crystal; symmetry; system; measured; functional; remark; result
tetragonal ordered Zn0.5Cd0.5Te; #115; -; -; PBEsol; -; cell volume per atom 31.0 Å3/atom
Na4HgP2; R-3m; -; -; derived from G0W0 from r2SCAN (with r2SCAN's spin-orbit coupling added); -; calculated distance of the quasiparticle gap (G₀W₀ with SOC) from 2.3 eV 0.24 eV
orthorhombic MgFeO2; #36; -; -; r2SCAN+U; -; cell volume per atom 9.9 Å3/atom
fcc Pt; -; -; longitudinal speed of sound 4.08 km/s (ultrasonic), transverse speed of sound 1730 m/s (293 K), Debye temperature 240 K (low-temperature value); EAM (force field); -; "longitudinal sound velocity vl (polycrystalline) 4.111 km s⁻¹; transverse acoustic velocity vT in polycrystalline form 1.700 km s⁻¹; Debye temperature (elastic) 231.8 K"
CsCeIO6; P312; -; -; r2SCAN+rVV10; -; "crystallographic density Dx 4.58 g/cm^3; E_hull (compound itself excluded from the hull) 149 meV/atom; atomization energy per atom 4.35 eV/atom"
rhombohedral ordered In0.5AlGa0.5O3; #146; -; -; MACE-MPA-0 (machine-learned potential); -; Debye temperature (elastic) 637.3 K
tetragonal MgZn2O3; #139; uniaxially strained by -1.5% along [001]; -; PBEsol; -; "lowest zone-center optical phonon frequency (negative if imaginary) 126.2 cm⁻¹; κl,avg (300 K) 11.82 W/(m·K); lattice thermal conductivity κ⊥ (normal to c) at 300 K 12.47 W/(m·K); average lattice thermal conductivity of the isotopically pure crystal at 300 K 11.97 W/(m·K)"
Hf2Li; I4/mmm; -; -; PBE; -; lowest zone-center optical phonon frequency (negative if imaginary) 126.3 cm⁻¹
tetragonal BeSnS2; #115; -; -; r2SCAN; -; cell volume per atom 21.6 Å3/atom
trigonal In2AlAs3; #164; -; -; LDA; -; cell volume per atom 20.6 Å3/atom
trigonal Ba3YbTa2O9; #164; without spin polarization; -; r2SCANh; -; "calculated smallest direct gap 0.53 eV; crystallographic density Dx 8.23 g/cm^3"
monoclinic LiTaPd2; #12; without spin polarization; -; r2SCAN; -; bulk modulus 117 GPa
B2 MgLa; Pm-3m; -; -; r2SCAN; without LO-TO splitting; ω_max(Γ) 201 cm⁻¹
trigonal BaTiWO6; #149; -; -; r2SCAN; -; "crystallographic density Dx 5.78 g/cm^3; atomization energy per atom 6.52 eV/atom"
ZrTeI; Pmmn; -; -; r2SCAN+rVV10; -; "ionisation energy of a free-standing layer 4.59 eV; vacuum potential step across an isolated monolayer 0.00 eV; calculated band gap shift of the free-standing single layer relative to the bulk 0.00 eV; 2D magnetization M2D of a freestanding layer 0 μB per nm²; E_exfol 18.1 meV Å⁻²"
monoclinic KSrMg2Rh; #11; -; -; a learned potential, on a structure that the potential relaxed and DFT didn't; -; "volume after relaxation with a machine-learning interatomic potential instead of DFT 33.97 Å3/atom; energy of formation ΔEf from a machine-learned interatomic potential at the geometry optimized with that potential rather than DFT -0.144 eV/atom; MLP-predicted formation energy with respect to competing phases for a structure relaxed by the MLP only, without DFT 102 meV/atom"
tetragonal MgPd5P; #123; -; -; r2SCAN; -; "crystallographic density Dx 9.25 g/cm^3; E_hull (compound itself excluded from the hull) -65 meV/atom; atomization energy per atom 4.26 eV/atom; density of states at the Fermi level 0.26 per eV per atom"
MgO; Fm-3m; -3.6% biaxial strain in the (111) plane; unstrained MgO (rocksalt, Fm-3m): electron mobility 10 cm²/(V s) (300 K, Hall mobility); PBEsol on HSE06 bands with spin–orbit coupling; -; "directionally averaged electron mobility at 300 K 352.3 cm²/(V s); average electron mobility in the strained plane at 300 K 341.6 cm²/(V s); μe at 300 K (⊥ strained plane) 373.6 cm²/(V s)"
Pd3Br2Cl4; C2/m; -; -; r2SCAN+rVV10; -; "crystallographic density Dx 4.75 g/cm^3; E_hull (compound itself excluded from the hull) 41 meV/atom; atomization energy per atom 2.96 eV/atom"
tetragonal Cs3AuTe; #129; -; -; PBE; -; cell volume per atom 53.6 Å3/atom
orthorhombic NaMnCrO4; #74; -; -; r2SCAN+U; -; crystallographic density Dx 4.22 g/cm^3
Zr2CBi2; P-3m1; -; -; r2SCAN+rVV10, for the best-conducting or the mean polarisation; -; lowest plasmon energy (best-conducting or mean polarization) 16.25 eV
trigonal SrGaSnH; #156; -; -; r2SCAN; -; "crystallographic density Dx 5.20 g/cm^3; E_hull (compound itself excluded from the hull) -9 meV/atom; atomization energy per atom 3.11 eV/atom"
orthorhombic InOCl; #59; -; -; rev-vdW-DF2; -; cell volume per atom 19.8 Å3/atom
tetragonal NaHF2; #140; -; -; PBEsol; -; "G_Hill 20.51 GPa; Hill Young's modulus EH 52.33 GPa; C11 79.42 GPa; C12 45.20 GPa; C13 11.02 GPa"
rhombohedral Li2TaSbO6; #146; -; -; r2SCAN; -; net spin moment 0.00 μB/atom
hexagonal Sr3HfBi5; #193; -; -; a learned potential, quasi-harmonic to first order, on a structure that the potential relaxed and DFT didn't; -; "direction-averaged linear CTE at 300 K (MLIP) 20.1 ppm/°C; MLIP-predicted mode-averaged Gruneisen parameter at T = 300 K 1.85; thermal pressure coefficient at 300 K from a machine-learning potential 2.40 MPa/K; lattice thermal expansion coefficient (1/a)(da/dT) at 300 K with an ML potential 19.4 ppm/°C; linear thermal expansivity parallel to b at T = 300 K (machine-learned force field) 19.4 ppm/°C; thermal expansion coefficient along the c axis at 300 K from a machine-learned potential 21.5 ppm/°C"
PbSnI4; C2/m; -; -; HSE06; -; calculated electronic band gap 2.53 eV
half-Heusler TiPdGe; -; -; -; LDA; -; "harmonic mean of the directional hole effective masses 0.819 m₀; G_Hill 58.38 GPa; Hill Young's modulus EH 156.4 GPa; C11 209.5 GPa; C12 138.6 GPa"
YGaN2; P3m1; -; -; PBEsol; -; lowest zone-center optical phonon frequency (negative if imaginary) 119.1 cm⁻¹
D022-TiGa3; I4/mmm; +1% biaxial strain in the (001) plane; unstrained TiGa3 (I4/mmm): volume 15.67 Å³/atom (diffraction); PBEsol; -; cell volume per atom 15.4 Å3/atom
trigonal AgNi; #164; -; -; PET-OMat-S (machine-learned potential); -; lowest zone-center optical phonon frequency (negative if imaginary) 48.92 cm⁻¹